We ran r2SCAN meta-GGA on AuGe2 (space group Pnnm) and found that its volume per atom is 19.9 Å³ per atom. We ran DFT (PBEsol) on RbScHgBr6 (space group P312) and found that its volume per atom is 35.9 Å³ per atom. When C13H15N3O2S (space group P-1) is calculated with r2SCAN+rVV10, the volume per atom is 9.3 Å³ per atom. When Ca4MgZn5 (space group P4/mmm) is calculated with r2SCAN meta-GGA, the volume per atom is 22.9 Å³ per atom. When Sc3SiSe2 (space group C2/m) (Immm atomic arrangement) is calculated with DFT (PBEsol), the volume per atom is 19.8 Å³ per atom. We ran r2SCAN meta-GGA on LaGd2Mg3CdIn2 (space group Amm2) and found that its volume per atom is 26.7 Å³ per atom. We ran r2SCAN meta-GGA on V5Zn (space group C2/m) and found that its volume per atom is 13.3 Å³ per atom. We ran r2SCAN meta-GGA on Zr3Sc5Pb8 (space group Cm) and found that its volume per atom is 25.0 Å³ per atom. When Rb3K3Hg3Te2Se (space group Imm2) (at 4 GPa) is calculated with r2SCAN meta-GGA, the volume per atom is 30.9 Å³ per atom. We ran HSE06 hybrid DFT on Zr2N2Po (space group P63/mmc) and found that its volume per atom is 17.2 Å³ per atom. We ran r2SCAN meta-GGA on M-fergusonite LuNbO4 and found that its volume per atom is 11.9 Å³ per atom. When Pd3Bi2 (space group Ibam) is calculated with r2SCAN meta-GGA, the volume per atom is 20.6 Å³ per atom. We ran r2SCAN meta-GGA on MnPt2Al4 (space group R-3m) and found that its volume per atom is 15.4 Å³ per atom. When BaSb2Bi (space group C2/m) is calculated with PET-OMat-S (machine-learned potential), the volume per atom is 37.8 Å³ per atom. We ran SevenNet-l3i5 (machine-learned potential) on GaAlN2 (space group Cm) (+2.25% strain applied along the [100] axis) and found that its volume per atom is 11.3 Å³ per atom. When Rb3NdDy2S6 (space group C2/m) is calculated with r2SCAN+rVV10, the volume per atom is 27.6 Å³ per atom. We ran r2SCAN+rVV10 on C22H26O4 (space group P-1) and found that its volume per atom is 8.8 Å³ per atom. We ran r2SCAN+rVV10 on BiWSbO6 (space group C2) and found that its volume per atom is 13.6 Å³ per atom. We ran PBEsol+D3(BJ) on Ga2AsP (space group P-4m2) (periodic 3/3 multilayer) and found that its volume per atom is 21.2 Å³ per atom. When In2N (space group R3m) is calculated with r2SCAN meta-GGA, the volume per atom is 19.4 Å³ per atom. When Zr2Pt2Al (space group P4/mbm) is calculated with r2SCAN meta-GGA, the volume per atom is 18.8 Å³ per atom. We ran r2SCAN meta-GGA on Y3AgGa3Ge2 (space group P-62m) and found that its volume per atom is 20.4 Å³ per atom. When Mg2Ag3Sn (space group P2/m) is calculated with r2SCAN meta-GGA, the volume per atom is 19.1 Å³ per atom. We ran WC on PdSnTe2 (space group R-3m) and found that its volume per atom is 25.4 Å³ per atom. When Ag2Pd2SnSb (space group P4mm) is calculated with r2SCAN+rVV10, the volume per atom is 18.6 Å³ per atom. We ran PET-OMAD-S (machine-learned potential) on V4TiC5 (space group R-3m) (biaxial ε∥ = -1%, (0001) plane) and found that its volume per atom is 8.8 Å³ per atom. When K3Sr2UTe6 (space group C2/m) is calculated with r2SCAN+rVV10, the volume per atom is 37.8 Å³ per atom. When KFe2VCl8 (space group P-1) is calculated with r2SCAN+U+rVV10, the volume per atom is 25.1 Å³ per atom. When BaSrMgWO6 (space group F-43m) (at 2.5 GPa) is calculated with HSE06 hybrid DFT, the volume per atom is 12.6 Å³ per atom. We ran r2SCAN meta-GGA on CsSi (space group I41/acd) and found that its volume per atom is 37.8 Å³ per atom. Measurements on CsSi (P-43n) find a volume of 38.53 Å³/atom (293 K, diffraction). When Mo3Se4S2 (space group P3m1) is calculated with r2SCAN+rVV10, the volume per atom is 20.4 Å³ per atom. We ran HSE06 hybrid DFT on Ba2IrCu (space group R3m) (biaxial ε∥ = -0.75%, (0001) plane) and found that its volume per atom is 35.3 Å³ per atom.